Simulation summary

[HSE] PaAu2K2Te4 [C2/m, #12]: computed direct gap E_g^dir = 1.38 eV
[GGA-PBEsol] AlRu3Cr2(10-13) slab [P-3m1, #164]: WF = 4.64 eV
[r²SCAN with HSE06 band edges] chalcopyrite AlAgSe2, substitutional Ho on the Ag site, in the growth limit that most favours this defect (remark: further charges may be stable): defect formation energy of the +2 charge state for E_F at the valence band edge = -0.45 eV, defect formation energy of the 0 charge state for E_F at the valence band edge = 3.32 eV
[r²SCAN] ordered Ba0.5Sr0.5Ag5 [Pmmm, #47]: absorption cross section per unit volume of a small sphere in water from 400 to 700 nm = 55 μm²/μm³, absorption cross section per unit volume of a small sphere in water from 700 to 1350 nm = 3.6 μm²/μm³
[r²SCAN] CsGaSe2O8 [P-3, #147]: conduction-band effective mass = 0.63 mₑ
[r²SCAN+rVV10] amorphous In0.38Zn0.34Hf0.28O1.47 (remark: a learned potential made the glass): harmonic specific heat at 500 K = 0.403 J/(g K), harmonic specific heat at 600 K = 0.414 J/(g K)
[r²SCAN] Pt2YSr [Pmn21, #31]: density of states at the Fermi level = 0.37 per eV per atom
[r²SCAN] Ga4Rh4Ba3 [I-43m, #217]: 4p-projected electron count per Ga site in the occupied bands = 2.3, E_F-referenced center of mass of the occupied Ga 4p partial DOS = -2.31 eV
[r²SCAN] Zn2AgMn [Fm-3m, #225]: bare intraband plasma frequency ħω_p = 7.43 eV, energy of the lowest-lying plasmon = 12.28 eV, LSPR quality factor −ε′/ε″ (λ = 633 nm) = 1.3, solar-weighted absorptance of an optically thick sample = 32 %, VLT (10 nm film) = 51 %, mean imaginary dielectric constant ε₂ due to interband transitions at wavelengths of 800 to 2500 nm = 12
[DFT-LDA] AlRu4Nb3 [R-3m, #166] (remark: doubtful: the average over energy may be far from the value at the Fermi level itself, and can even change the other way): DOS within ~0.2 eV of E_F = 0.927 states/eV per atom
[r²SCAN] ZrV6Sn6 [P6/mmm]: ε′(633 nm) = 4.7, Im(ε) at 633 nm = 20
[r²SCAN] TaAgO3 [R-3c, #167]: atomic volume = 12.1 Å³ per atom; vs measured: TaAgO3 (R3c): volume 12.10 Å³/atom (diffraction)